Simulation summary

stibivanite (VSb₂O₅) (space group C2/c, monoclinic), temperature: 600 K; r2SCAN+U; cutoff frequency for 50% of the phonon heat transport 47 cm^-1; cutoff frequency for 90% of the phonon heat transport 369 cm^-1
SrZnAl (space group Cmce, orthorhombic); r²SCAN; Re(ε) at 633 nm -9.4; imaginary part of the relative permittivity at 633 nm 5.5
Ni2Ga2Ge (space group P-3m1), (10-10) surface, no spin; r²SCAN; workfunction 4.74 eV
Cs₃AcNb₂O₈ (space group P3̄m1, trigonal); r2SCAN with spin–orbit coupling; r²SCAN energy gap with spin-orbit interaction 5.01 eV
Hf₂ON₂ (space group P1, triclinic), Al(Hf), 1a site at (0.3, 0.04, 0.75); r2SCAN with HSE06 band edges (remark: further charges may be stable); acceptor ionization energy (-/0) 0.44 eV; charge-state transition level (-/0) under the CBM 2.72 eV
WCo₈ (space group I4/mmm, tetragonal); r²SCAN; formation enthalpy 0.15 eV/atom
famatinite-type Cu₃SbSe₄; r2SCAN+rVV10; magnetic moment 0.00 μ_B/atom
AgSc₄AlSe₈ (space group P4̄2m, tetragonal), -2.4% uniaxial strain parallel to [100]; r²SCAN; hole eff. mass (directional harmonic avg.) 1.229 m_e; E(ε) − E(0) 0.903 meV per atom; σ_uniaxial (tensile > 0) -0.381 GPa
melt-quenched amorphous Ge₁₇Sb₅₀Se₃₃ (at.%); r2SCAN+rVV10 (remark: a learned potential made the glass); mass density (ρ) 5.50 g/cm3
Sc₄InGaO (space group Cmcm, orthorhombic); r²SCAN; quasi-static Q_LSPR (−ε1/ε2) at 633 nm 0.04; solar absorptance αs (opaque) 47 %; daylight transmission at 10 nm thickness 33 %; spectral extent of optical hyperbolicity 0.00 eV; mean imaginary part of the interband dielectric function from 800 to 2500 nm 32
Ca₂SnO₄(010) [Pbam] with a BaAg₂(011) [Imma] overlayer; r2SCAN+rVV10 (remark: this method failed a lab check: work of separation); work of interfacial separation 1.88 J/m2
CeCu₂Si₂ (space group I4/mmm, tetragonal); r²SCAN; C11 215 GPa; C12 46.2 GPa; C13 75.1 GPa; C33 198 GPa; C44 90.9 GPa; C66 68.0 GPa
Rb2TcIBr5 (space group I4mm); r2SCAN+rVV10; TN 22 K; TMF 34 K; Curie–Weiss temperature -73 K; magnon bandwidth 9.3 meV; maximum magnon velocity 7.5 km/s; minimum spin-wave velocity 2.8 km/s
LaBiIn2Te4 (space group P2/m); r2SCAN+rVV10; single-axis rms displacement u_rms (La, 0 K) 0.040 Å; single-axis rms displacement u_rms (Bi, 0 K) 0.043 Å; single-axis rms displacement u_rms (In, 0 K) 0.053 Å; single-axis rms displacement u_rms (Te, 0 K) 0.044 Å
Nb₄MoBeSi₂ (space group I4/mcm, tetragonal); r²SCAN; calculated density 7.26 g/cm3; E_coh 6.06 eV/atom; electronic density of states at the Fermi level N(EF) 0.595 per eV per atom
Li₃TaO₄ (space group I4̄3m, cubic); HSE; theoretical Eg^dir 6.08 eV; vs lab value: Li3TaO4 (alloy, Fm-3m): smallest direct gap 4.95 eV (diffuse reflectance)
FrAcPo₂ (space group R3̄m, rhombohedral); r2SCAN+rVV10; theoretical Eg^dir 2.13 eV; theoretical Eg (with SOC) 1.18 eV; theoretical minimum direct band gap with spin-orbit coupling 1.40 eV
NiGeF4 (space group Pmn21); r2SCAN+U; theoretical Eg^dir 4.02 eV
Y₂RhPt₅ (space group Pbam, orthorhombic); r²SCAN; interband part of Im ε(ω) at a photon energy of 3 eV 17; interband part of Im ε(ω) at a photon energy of 5 eV 12
Cu₂Ge₂Te₃ (space group P1, triclinic); r2SCAN+rVV10; formation enthalpy -0.07 eV/atom
Ba4TeSe3 (space group R-3m); DFT-LDA; atomic volume 35.7 Å³/atom
RhIn₂ (space group P4/mmm, tetragonal), using the CoIn₂ cell parameters; r2SCAN+rVV10; DOS within ~0.2 eV of EF 0.407 states/eV per atom; average Fermi velocity 8.537 10⁵ m/s
C₁₄H₆S₄ (space group C2/c, monoclinic); r2SCAN+rVV10 shifted to the HSE06 gap; static index of refraction (electronic only) 2.13; high-frequency dielectric constant 4.53; RI at 589 nm 2.31; double refraction at long wavelengths 0.250; optical birefringence at 589 nm 0.305; Abbe value 5.9
Ca₃Al₂Si₂(010) surface (space group Immm, orthorhombic), thickness t = 6.7 Å; HSE; workfunction 3.47 eV
SrAgBi (space group P6₃/mmc, hexagonal), holes; r2SCAN with spin–orbit coupling (remark: The undoped crystal's own electrons and holes change the coefficient by 10 μV/K or more up to 10¹⁹ per cm³ at 300 K, up to 10²⁰ at 600 K and up to 10²⁰ at 900 K, and the second set's often at heavier doping and lower temperature too. Those values, of which some even have their sign reversed, hang on the overlap, and on giving electrons and holes the same relaxation time. r2SCAN can close a real gap); 300 K Seebeck coefficient when doped to 1e+18 carriers per cubic centimeter -48 μV K⁻¹; 300 K Seebeck coefficient when doped to 1e+20 carriers per cubic centimeter 40 μV K⁻¹
AcFe₄Al₈ (space group I4/mmm, tetragonal); r²SCAN; largest local moment 2.30 μ_B; spontaneous magnetization 0.00 T; Fermi-level spin polarization magnitude 0.00 %; energy change from FM to the most stable non-FM ordering -14 meV per magnetic atom
Tl₂Np₂O₇ (space group C2/m, monoclinic); r2SCAN+U; shortest Np–O distance 1.82 Å; shortest Tl–O distance 2.61 Å
La₂AgP₂O (space group C2/m, monoclinic); r2SCAN with spin–orbit coupling (remark: The undoped crystal's own electrons and holes change the coefficient by 10 μV/K or more up to 10¹⁹ per cm³ at 600 K and up to 10²⁰ at 900 K, and the second set's often at heavier doping and lower temperature too. Those values hang on the gap, and on giving electrons and holes the same relaxation time. r2SCAN usually makes a gap too narrow. HSE06 gives these bands a gap of 0.57 eV); σ/τ (no doping, third principal direction, T = 300 K) 0.00085 ×10¹⁸ per Ω m s; σ/τ (no doping, third principal direction, T = 600 K) 0.052 ×10¹⁸ per Ω m s; σ/τ (no doping, third principal direction, T = 900 K) 0.24 ×10¹⁸ per Ω m s
Ca₂PO₃N (space group Pnma, orthorhombic); r²SCAN (remark: has imaginary modes); largest imaginary phonon frequency -31 cm^-1; ω_max 1166 cm^-1; highest zone-centre LO frequency 1166 cm^-1
LaIr2CdBi2 (space group P-4m2); GGA-PBEsol; incompressibility 100 GPa
Ga₂V₂O₇ (space group C2/c, monoclinic), temperature: 300 K; r2SCAN+U; cutoff frequency for 50% of the phonon heat transport 61 cm^-1; cutoff frequency for 90% of the phonon heat transport 260 cm^-1
L12 VRh₃, -1.2% uniaxial strain parallel to [001]; optB88-vdW; theoretical bandgap 0.00 eV